Computed values

Lu2InN3 [P-3m1, #164]
functional: TPSS
average volume per atom: 13 Å3/atom

fcc Al, -1% isotropic strain within the (110) plane
functional: MEAM (force field)
average volume per atom: 16 Å3/atom
measured: unstrained Al (Fm-3m): volume = 16.60 Å³/atom (diffraction)